EuCdGeS4 (Ama2): theory against experiment

Band gap: calculated: PBE0 3.02 eV; PBE 0.24 eV; r2SCAN0, on the r2SCAN structure 3.13 eV; PBEsol 0.20 eV; HISS, on the r2SCAN structure 2.75 eV; r2SCANh, on the r2SCAN structure 1.37 eV; BLYP 0.22 eV; LDA 0.19 eV; HSE06+D3 2.05 eV; HSE06 2.28 eV; HSE06, on the r2SCAN structure 2.11 eV; r2SCAN 0.27 eV; PBE+D3 0.23 eV; CAM-B3LYP, on the r2SCAN structure 5.17 eV | experiment: 2.5 eV